First-principles data

formula & symmetry & case & theory & remark & result & observed \\
\hline
Cs$_3$Al$_2$Sb$_3$ & P2$_1$/m, No. 11 & native aluminum interstitial & r²SCAN+rVV10 with HSE06 band edges & - & number of unpaired electrons in the +2 charge state 1; number of unpaired electrons in the +1 charge state 0.00; number of unpaired electrons in the 0 charge state 1 & - \\
ThPd2Ge2 & I4/mmm & - & DFT (r2SCAN) & - & intensity reflection coefficient at 450 nm 38 %; intensity reflection coefficient at 550 nm 51 %; intensity reflection coefficient at 633 nm 50 %; intensity reflection coefficient at 650 nm 49 % & - \\
Mn2O3Br & Pnma & - & r²SCAN+U & - & shear elastic modulus 46.4 GPa; Young's modulus of elasticity 120 GPa; Poisson's ratio (μ) 0.29; crystallographic density D$_x$ 4.80 g/cm^3; bulk modulus B 94.7 GPa; Ranganathan–Ostoja-Starzewski anisotropy index 0.99 & - \\
LaSc$_3$Au$_2$ & Pmc2$_1$, No. 26 & - & DFT (r2SCAN) & - & spectral extent of optical hyperbolicity 0.00 eV; mean imaginary part of the interband dielectric function from 800 to 2500 nm 35 & - \\
TaN & P-62m & - & r²SCAN+SOC & The undoped crystal's own electrons and holes change the coefficient by 10 μV/K or more up to 10²⁰ per cm³ at 300 K, up to 10²¹ at 600 K and up to 10²¹ at 900 K, and the second set's often at heavier doping and lower temperature too. Those values, of which some even have their sign reversed, hang on the overlap, and on giving electrons and holes the same relaxation time. r2SCAN can close a real gap. HSE06 gives these bands no gap & intrinsic Seebeck coefficient at room temperature -1 uV/K; intrinsic Seebeck coefficient at 600 K -2 uV/K; intrinsic Seebeck coefficient at 900 K -3 uV/K & - \\
SrCa2AsCl3 & P4/mmm & - & r²SCAN+rVV10 & - & electron effective mass m$_n$* (density of states) 1.1 mₑ; effective density of states in the conduction band at room temperature 3.1e+19 cm^-3; E$_{CB2}$ − E$_{CB1}$ 0.00 eV; effective mass (holes) 0.43 mₑ; effective hole mass for density of states calculations 0.50 mₑ; valence band effective density of states N$_v$ at room temperature 9e+18 cm^-3 & - \\
Na2BaNp2O7 & I4/mmm & - & r²SCAN+U & - & volume 16 Å3/atom & - \\
FePd2Cu2 & C2/m & - & DFT (r2SCAN) & - & elastic modulus c$_{44}$ 80.5 GPa; elastic modulus c$_{55}$ 48.3 GPa; elastic modulus c$_{66}$ 92.0 GPa; elastic modulus c$_{15}$ 27.1 GPa; elastic modulus c$_{25}$ -9.2 GPa; elastic modulus c$_{35}$ -21.0 GPa & - \\
Cs1 S4 Ta2 & Pnnm, No. 58 & - & r²SCAN+rVV10 & - & Bader partial charge averaged over Cs sites 0.82 e; Bader partial charge averaged over Ta sites 1.77 e; Bader partial charge averaged over S sites -1.09 e & - \\
largely disordered NbTl on amorphous Al2O3 with 2 O/nm² between them & - & - & DFT (r2SCAN) & a learned potential made the glass; this method failed its lab check & metal gate effective work function 4.263 eV & - \\
MnZrSe4 & C2/m & at 600 K & r²SCAN+rVV10 & - & median speed of heat-carrying phonons along the highest-κ direction 2.0 km s⁻¹; median lifetime of phonons carrying heat along the best-conducting direction 6.1 ps & - \\
Zr$_6$CoSn$_2$ & P-62m, No. 189 & - & DFT (r2SCAN) & - & Fermi-level density of states g(E$_F$) in the presence of SOC 0.91 per eV per atom & - \\
Sr$_2$GaSn & P2$_1$/m, No. 11 & - & DFT (r2SCAN) & - & volume-normalized absorption cross section of a small nanosphere in water (400–700 nm) 14 μm²/μm³; volume-normalized absorption cross section of a small nanosphere in water (700–1350 nm) 5.2 μm²/μm³ & - \\
K$_2$AuSbCl$_6$ & P1, No. 1 & - & r²SCAN+rVV10 & - & potassium 3p occupation number per atom 6.0; potassium 3p band centre (filled states only, valence band top at zero) -12.64 eV; gold 5d occupation number per atom 9.6; gold 5d band centre (filled states only, valence band top at zero) -2.08 eV; antimony 5s occupation number per atom 1.9; antimony 5s band centre (filled states only, valence band top at zero) -7.30 eV & - \\
SnTe & Pnma, No. 62 & - & GW (G0W0 from HSE06) & - & theoretical band-gap energy 0.7 eV & SnTe (rock-salt, Fm-3m): band gap = 0.3 eV (0 K, direct) \\
Ce(H2PO2)3·H2O & P-1 & - & r²SCAN+rVV10 & - & pressure derivative of the band gap -5.5 meV/GPa; theoretical change in band gap per unit volumetric strain 0.14 eV; theoretical volume deformation potential of the minimum direct band gap 0.13 eV; logarithmic derivative of the magnetic moment with respect to volume 0.00; bulk modulus B 25.8 GPa & - \\
MgFePd$_6$ & P4/mmm, No. 123 & +2% biaxial strain in the (001) plane & EAM (force field) & - & E$_{strain}$ 3.657 meV atom⁻¹; avg. in-plane stress (+ = tension) 1.769 GPa & - \\
La$_2$ScSn$_2$ & Immm, No. 71 & - & SevenNet-l3i5 (machine-learned potential) & - & volume 31 Å3/atom & - \\
AgCuMn2O4 & P-6m2 & - & HSE03 & not the ground state & theoretical band-gap energy 0.0 eV & - \\
Cs2AlGaC4O12 & P-1 & -2% uniaxial strain along [100] & hybrid DFT (HSE06) & - & theoretical band-gap energy 6.2 eV & - \\
GaMo4S8 & F-43m & - & vdW-DF2 & - & theoretical band-gap energy 0.3 eV & - \\
La2RuIrB2N2 & P-4m2 & - & DFT (r2SCAN) & - & DOS at E$_F$ 0.30 per eV per atom & - \\
Cu$_3$NbSe$_3$S & R3m, No. 160 & at 600 K & DFT (r2SCAN) & - & frequency at 50% cumulative lattice thermal conductivity 40 cm-1; frequency at 90% cumulative lattice thermal conductivity 67 cm-1 & - \\
AlAs(110)/Ca$_3$WO$_6$(10-1) stack & - & - & r²SCAN+rVV10 with HSE06 band edges & - & valence band offset of AlAs with respect to Ca$_3$WO$_6$ 3.16 eV; conduction band offset of AlAs with respect to Ca$_3$WO$_6$ 0.52 eV & - \\
Cu$_2$ZrTeSe$_2$ & C2/m, No. 12 & - & DFT (r2SCAN) & - & elastic modulus c$_{11}$ 86.8 GPa; elastic modulus c$_{12}$ 30.0 GPa; elastic modulus c$_{13}$ 26.8 GPa; elastic modulus c$_{22}$ 101 GPa; elastic modulus c$_{23}$ 27.7 GPa; elastic modulus c$_{33}$ 55.0 GPa & - \\
Fr$_2$Ga$_2$SeS$_3$ & P1, No. 1 & - & r²SCAN+rVV10 & - & E above hull 1 meV atom⁻¹; crystallographic density D$_x$ 4.92 g/cm^3; energy of formation including the spin-orbit interaction -1.203 eV atom⁻¹ & - \\
LiBaGaAl$_2$N$_4$ & P4$_2$/m, No. 84 & - & an estimate of Ce³⁺'s light (r²SCAN+U ΔSCF and a learned potential's force constants, scaled to measurement) & - & estimated Ce³⁺ 5d→4f emission energy 2.11 eV & - \\
AlS & P6$_3$/mmc, No. 194 & - & PET-OMat-S+D3(BJ) (machine-learned potential) & - & minimum optical phonon frequency ω$_{min}$ at the Γ point (imaginary modes negative) 30.63 cm-1 & - \\
Heusler MgNi$_2$In & - & - & DFT-PBEsol & - & volume 14 Å3/atom & - \\
baddeleyite-type HfO$_2$ & - & defect pair of barium on the hafnium site and a lithium interstitial & hybrid DFT (HSE06) & the host may rearrange around Ba_Hf–Li_i(+1) & (−/+) defect level above the top of the valence band 1.39 eV; (−/+) defect level below the bottom of the conduction band 4.30 eV & - \\
HfNbCoSi2 & C2/m & -3% biaxial strain in the (010) plane & hybrid DFT (HSE06) & - & near-Fermi-level density of states (DOS, window half-width ≈ 0.2 eV) 0.351 states/eV per atom; E$_{strain}$ 29.85 meV atom⁻¹; avg. in-plane stress (+ = tension) -11.39 GPa & - \\
K$_4$La$_3$InO$_8$ & R-3m, No. 166 & - & DFT (r2SCAN) & - & energy offset between the first and second valence bands 0.00 eV & - \\